Computed values

* Nb2O3F3 (space group P-3m1, #164): r²SCAN+rVV10 calculated band gap E_g 0.00 eV
* Li2NpPuF8 (space group I-4, #82): r²SCAN+U formation energy relative to the convex hull 51 meV per atom, crystallographic density D_x 6.71 g/cm^3
* Co3TiS5 (space group C2/m): r²SCAN+rVV10 E_f -0.83 eV/atom
* Hf2CuAl (space group Amm2): r2SCAN unscreened free-carrier plasma energy ħω_p 4.15 eV, minimum Drude plasma frequency over polarization directions 3.17 eV, lowest volume plasmon energy E_p 16.43 eV, −ε_1/ε_2 at 633 nm 0.09, α_s (opaque sample) 45 %, light transmittance τ_v of a 10 nm layer 36 %
* Ag4SiO4 (space group P4_2/n, #86), vacant Si site: r²SCAN with HSE06 band edges (remark: further charges may be stable) zero-phonon transition energy for electron capture by the q = -1 defect 1.31 eV, reorganization energy for electron capture by the q = -1 defect 0.14 eV, emission maximum assuming radiative electron capture by a center of charge -1 1.17 eV, luminescence band width at room temperature for capture of an electron by the defect with charge -1 0.20 eV
* MnSn2 (space group I4/mcm): r2SCAN (remark: metallic, and in good metals electrons carry most of the heat) electronic thermal conductivity at room temperature from the Wiedemann–Franz law (PBEsol) 13 W m⁻¹ K⁻¹, ratio of bulk to shear moduli (K/G) 1.37, longitudinal sound velocity 3.79 km s⁻¹, transverse speed of sound 2.31 km s⁻¹, mean acoustic wave velocity 2.55 km s⁻¹, θ_D 275 K, κ_min 0.61 W m⁻¹ K⁻¹
* BaCoNb2O8 (space group P-1): r²SCAN+U ratio of bulk to shear moduli (K/G) 1.46, longitudinal sound velocity 4.27 km s⁻¹, transverse speed of sound 2.56 km s⁻¹, mean acoustic wave velocity 2.83 km s⁻¹, θ_D 344 K, κ_min 0.87 W m⁻¹ K⁻¹
* ringwoodite (Mg2SiO4): the RPA on formation and cohesion (on r²SCAN's orbitals) compound formation energy from RPA total energies -3.10 eV/atom, atomisation energy per atom within the random phase approximation (RPA) 5.53 eV/atom; vs expt.: formation enthalpy = -2133 kJ/mol (γ, 298 K)
* C16H28Mg3N2O24 (space group P-1, #2): r²SCAN+rVV10 stiffness matrix element C44 19.8 GPa, stiffness matrix element C55 12.6 GPa, stiffness matrix element C66 13.0 GPa, stiffness matrix element C14 1.7 GPa, stiffness matrix element C15 2.4 GPa, stiffness matrix element C16 4.3 GPa
* lacroixite (NaAl(PO4)F): r2SCAN shear modulus G 76.1 GPa, Young's modulus 188 GPa, Poisson ratio 0.24, crystallographic density D_x 3.32 g/cm^3, hydrostatic bulk modulus 116 GPa, universal anisotropy 0.76; vs expt.: density = 3.29 g/cm³ (lacroixite, monoclinic)
* LiO (space group P4_2/mnm, #136), under uniaxial strain of +1.6% in the [100] direction: BLYP total energy per atom referenced to zero strain 0.098 meV per atom, uniaxial stress σ (positive in tension) 0.265 GPa
* ordered Ga0.2Al0.8Sb (space group I-4m2, #119): PBEsol (remark: doubtful: two programs disagree under PBEsol) mean high-frequency relative permittivity 12.94
* NbNiAu (space group P-6m2, #187): r2SCAN ρλ along the worst axis 9.96 ×10⁻¹⁶ Ω m²
* LaIr2Si (space group Cmcm, #63): r2SCAN stiffness matrix element C44 64.4 GPa, stiffness matrix element C55 92.4 GPa, stiffness matrix element C66 54.0 GPa
* CrGa3 (space group P42/mnm): HSE06 calculated minimum vertical gap between the valence and conduction bands 0.85 eV, calculated band gap with SOC 0.55 eV
* Hf2Zn3 (space group Cmcm, #63), (001) face: r2SCAN workfunction 4.35 eV
* CaMgNiH4 (space group P2_13, #198), holes: r²SCAN with spin–orbit coupling thermoelectric power at 900 K and a carrier density of 1e+18 cm⁻³ 839 μV K⁻¹, thermoelectric power at 900 K and a carrier density of 1e+19 cm⁻³ 640 μV K⁻¹, thermoelectric power at 900 K and a carrier density of 1e+20 cm⁻³ 442 μV K⁻¹, thermoelectric power at 900 K and a carrier density of 1e+21 cm⁻³ 244 μV K⁻¹
* Ta2Rh2GaSb (space group I-42d, #122), holes: HSE06 with spin–orbit coupling thermoelectric power at room temperature and a carrier density of 1e+18 cm⁻³ 506 μV K⁻¹, thermoelectric power at room temperature and a carrier density of 1e+19 cm⁻³ 311 μV K⁻¹, thermoelectric power at room temperature and a carrier density of 1e+20 cm⁻³ 148 μV K⁻¹, thermoelectric power at room temperature and a carrier density of 1e+21 cm⁻³ 88 μV K⁻¹
* Ba2CaSb2 (space group P2_1/c, #14): r²SCAN+rVV10 calculated change in the smallest direct energy gap per unit volumetric strain 1.15 eV, hydrostatic bulk modulus 28.5 GPa
* NaYS4 (space group P4/nbm, #125): r²SCAN+rVV10 crystallographic density D_x 3.28 g/cm^3, energy above the lowest-energy combination of other phases 36 meV per atom, cohesive energy (E_coh) 4.36 eV/atom
* stannite CuZn2GaS4, (110) face, top layer CuGaS2, then Zn2S2, from the bulk band edges: HSE06 E_vac − E_VBM 6.19 eV
* BaCu(SeO3)2 (space group P2_1/c, #14): r²SCAN+U calculated band gap E_g 2.00 eV
* Sr2GeO4 (space group P21/c), at 300 K: r2SCAN phonon thermal conductivity (κ_ph) 2.0 W m⁻¹ K⁻¹, phonon thermal conductivity of the isotopically pure crystal 2.0 W m⁻¹ K⁻¹, lattice thermal conductivity including grain-boundary scattering (100 nm grains) 1.7 W m⁻¹ K⁻¹, lattice thermal diffusivity 0.90 mm²/s, isochoric heat capacity per unit volume 2.24 MJ/(m³ K), heat-capacity-weighted anharmonic linewidth (% of frequency) 3.4
* Na3NbS4 (space group P-42_1c, #114): the study of doping limits (r²SCAN+rVV10, against HSE06's band edges) depth of the n-type pinning level below the bottom of the conduction band 0.40 eV
* CsRbSeF6 (space group P3m1): r²SCAN shifted to the HSE06 gap ordinary refractive index at 589 nm 1.66, n (E ∥ c, λ = 589 nm) 1.62
* HfTiNbPd (space group P4mm, #99): r2SCAN B_0 149 GPa
* PbSnTe2 (space group R-3m, #166): r²SCAN with spin–orbit coupling (remark: The undoped crystal's own electrons and holes change the coefficient by 10 μV/K or more up to 10¹⁸ per cm³ at 300 K, up to 10¹⁹ at 600 K and up to 10²⁰ at 900 K, and the second set's often at heavier doping and lower temperature too. Those values hang on the gap, and on giving electrons and holes the same relaxation time. r2SCAN usually makes a gap too narrow. HSE06 gives these bands a gap of 0.06 eV) intrinsic thermopower at room temperature with a scattering rate proportional to the density of states 10 μV K⁻¹, intrinsic thermopower at 600 K with a scattering rate proportional to the density of states -2 μV K⁻¹, intrinsic thermopower at 900 K with a scattering rate proportional to the density of states -6 μV K⁻¹
* NiPt5 (space group Cmmm): r2SCAN calculated band gap with SOC 0.00 eV
* Hf4AuC2N (space group R-3m, #166): r2SCAN number of 5d electrons per hafnium atom in filled states 2.7, barycentre of the filled part of the Hf 5d band referenced to the Fermi energy -3.55 eV, number of 5d electrons per gold atom in filled states 9.5, barycentre of the filled part of the Au 5d band referenced to the Fermi energy -4.80 eV, number of 2p electrons per carbon atom in filled states 3.4, barycentre of the filled part of the C 2p band referenced to the Fermi energy -3.62 eV
* CrVO4 (space group Cc, #9): HSE06 average volume per atom 10.1 Å³ per atom; vs expt.: CrVO4 (Cmcm): volume = 11.38 Å³/atom (diffraction)
* NH4Zn4(NH3)(PO4)3 (space group P-1, #2): r2SCAN ratio of bulk to shear moduli (K/G) 1.83, longitudinal sound velocity 4.44 km s⁻¹, transverse speed of sound 2.50 km s⁻¹, mean acoustic wave velocity 2.78 km s⁻¹, θ_D 371 K, κ_min 1.1 W m⁻¹ K⁻¹
* ZnAl2Si4P2S (space group R3m, #160): r2SCAN average volume per atom 20.3 Å³ per atom